Simulation summary

With BEEF-vdW, we obtain for CsAuZnTeSe [#12] a mh* (harmonic average over directions) of 0.766 mₑ and a mixing enthalpy with respect to Cmme CsAuZnSe₂ and Cmme CsAuZnTe₂ of 5.470 meV atom⁻¹. Experiment gives Ba2MnS3 (Pnma) an ordered moment of 3.38 μB (orthorhombic Pnma, single crystal, for Mn, 4 K, single-crystal neutron diffraction). Calculations on Ba₂MnS₃ [#62] with HSE06 (remark: not the ground state) yield a mh* (harmonic average over directions) of 0.695 mₑ and a largest local spin magnetic moment μ_spin of 4.228 Bohr magnetons. With PBEsol, we obtain for Rb2PdH4 [I4/mmm] (remark: doubtful) a mh* (harmonic average over directions) of 7.055 mₑ. With HSE12s, we obtain for LaHfSbO₆ [#149] (remark: doubtful) a mh* (harmonic average over directions) of 2.927 mₑ. Calculations on Li6SbAs [P-3m1] (2 + 2 superlattice) with PBEsol yield a mh* (harmonic average over directions) of 0.425 mₑ, a polycrystalline shear modulus in the Voigt-Reuss-Hill approximation of 26.65 GPa, a Young's modulus E in the Hill approximation of 62.79 GPa, a Poisson's ratio (Voigt–Reuss–Hill average) of 0.178, a vL (polycrystal) of 4.910 km s⁻¹ and a polycrystalline transverse sound velocity of 3.072 km s⁻¹. Calculations on ZnGePAs [Cc] with WC yield a mh* (harmonic average over directions) of 0.126 mₑ. With r2SCAN, we obtain for Mg₃ZnSe₂Te₂ [#160] a mh* (harmonic average over directions) of 0.399 mₑ. Calculations on ordered GaTe₀.₂₅Se₀.₇₅ [#8] (uniaxially strained by +2.4% along [010], zero transverse strain) with vdW-DF-C09 (remark: doubtful: the differences between the cells may be largely numerical noise or rounding) yield a mh* (harmonic average over directions) of 0.231 mₑ.